(11-20)-oriented trigonal Y2CF2 surface (space group #164), 5.4 Å thick film by WC → surface electron affinity 1.95 eV
CuTa2O6 (space group Imm2) by r²SCAN+U → Neel temperature 2.5 K, mean field temperature 4.0 K, Curie Weiss temperature -8.1 K, magnon bandwidth 2.5 meV, fastest magnon speed 2.1 km/s
monoclinic SiC (space group #12), -3.6% [100] uniaxial strain, lateral dimensions fixed by r²SCAN (remark: without LO-TO splitting) → top optical phonon 1007 cm⁻¹ [measured: unstrained SiC (3-layer polytype, F-43m): highest zone-centre phonon 795 cm⁻¹ (Raman)]
ZrGeF6 (space group Fm-3m) by HSE → electronic permittivity 2.27, refractive index 1.51, birefringence 0.000, reflectance below the gap 0.041, electronic polarisability 10.9 Å³ per formula unit
orthorhombic ordered Cs0.75K0.25F (space group #65) by r²SCAN → mean Bader charge (Cs) 0.89 e, mean Bader charge (K) 0.89 e, mean Bader charge (F) -0.89 e
orthorhombic La3Sc2Ag3 (space group #71) by r²SCAN → volume 26.9 Å³ per atom
trigonal Ca2In2S5 (space group #164) by r²SCAN+rVV10 shifted to the HSE06 gap → refractive index at long wavelengths 2.26, electronic permittivity 5.11, refractive index at 589 nm 2.40, birefringence at long wavelengths 0.090, birefringence at 589 nm 0.190, onset of direct absorption at 1 per μm 2.25 eV
rhombohedral Y8Te3 (space group #166) by SevenNet-0 (machine-learned potential) → shear modulus (Hill average) 16.44 GPa, Young's modulus (Hill average) 44.36 GPa, elastic constant C11 68.75 GPa, elastic constant C12 40.08 GPa, elastic constant C13 34.31 GPa, elastic constant C33 86.27 GPa
Pb2Bi2Te2Se2S (space group P-3m1) by HSE06+D3 → theoretical least direct gap 0.49 eV, density 8.18 g/cm³, energy above competing phases 2 meV/atom
orthorhombic AgScUSe4 (space group #74) by r²SCAN+rVV10 → mean electron mass 5.20 electron masses
CaY4ReIr2AlH24 (space group R3m) by r²SCAN → energy above competing phases 25 meV/atom, cohesive energy 3.56 eV/atom
amorphous Al2O3, Si on O's site, mean over sites by r²SCAN (remark: the same calculation in HSE06 failed its lab check; a learned potential made the glass) → transition level above valence band (+2/+1) 2.85 eV, transition level above valence band (+1/0) 2.75 eV, transition level above valence band (0/-1) 4.16 eV, transition level above valence band (-1/-2) 3.67 eV, transition level above valence band (+2/0) 2.80 eV, transition level above valence band (0/-2) 3.92 eV
orthorhombic VP3O9 (space group #19) by r²SCAN+U → energy of formation -2.45 eV per atom
monoclinic Mg3Zn2As4 (space group #12) by r²SCAN → electrons per atom (filled shells, Zn 3d) 10, band centre from the Fermi level (filled shells, Zn 3d) -7.62 eV, electrons per atom (filled shells, As 4s) 1.8, band centre from the Fermi level (filled shells, As 4s) -11.15 eV, electrons per atom (filled shells, As 4p) 4.6, band centre from the Fermi level (filled shells, As 4p) -3.08 eV
cubic Tl5GaCl8 (space group #216) by r²SCAN+rVV10 → distance to the next valence band 0.16 eV
tetragonal ordered Hf0.75Zr0.25O2 (space group #121), Hf_i defect, Δμ at the growth limit of lowest defect ΔH_f by r²SCAN with HSE06 band edges (remark: further charges may be stable) → formation energy with Fermi level at valence band top (charge +4) -12.31 eV, formation energy with Fermi level at valence band top (charge +3) -8.21 eV, formation energy with Fermi level at valence band top (charge +2) -4.30 eV, formation energy with Fermi level at valence band top (charge +1) 0.28 eV, formation energy with Fermi level at valence band top (charge 0) 4.89 eV
cubic PdSi64 (space group #215) by r²SCAN → theoretical band gap 0.73 eV
orthorhombic Y2Ag5Al5 (space group #47) by r²SCAN → shear modulus 58.2 GPa, Young's modulus 146 GPa, Poisson ratio 0.25, density 6.27 g/cm³, hydrostatic bulk modulus 99.1 GPa, universal anisotropy index 0.02
(001)-oriented orthorhombic MgAg3Zn4 surface (space group #71), terminated by MgAg over AgZn by r²SCAN → work function 3.91 eV
orthorhombic Bi2MoO6 (space group #41), Pd_Bi defect by the study of a defect in DD-RSH-CAM (with r²SCAN's lattice and size correction) → defect's donor level by DD-RSH-CAM, below the conduction-band bottom 2.89 eV, defect's acceptor level by DD-RSH-CAM, above the valence-band top 1.29 eV, defect's deepest level by DD-RSH-CAM, from the nearer band edge 1.29 eV
monoclinic NaHSe (space group #11), strained +2.25% in shear between [001] and [010] by TASK (remark: doubtful) → hole mass (harmonic mean over directions) 0.938 m_e
Ba3P3N7 (space group P2/c), at 300 K by r²SCAN → lattice thermal conductivity (a) 6.8 W/(m K), lattice thermal conductivity (b) 3.5 W/(m K), lattice thermal conductivity (c) 8.9 W/(m K)
Sr7LaPt2 (space group C2/m), (010) surface by r²SCAN → surface energy 0.34 J/m²
cubic Cu3Ir4O12 (space group #204) by r²SCAN → density 9.55 g/cm³